The electron affinity of Bi is 91 kJ/mol.

At's electron affinity is 233 kJ/mol.

What is the electron affinity of Rn? It is zero or negative, since the atom doesn't bind an extra electron.

The electron affinity of Th is 59 kJ/mol.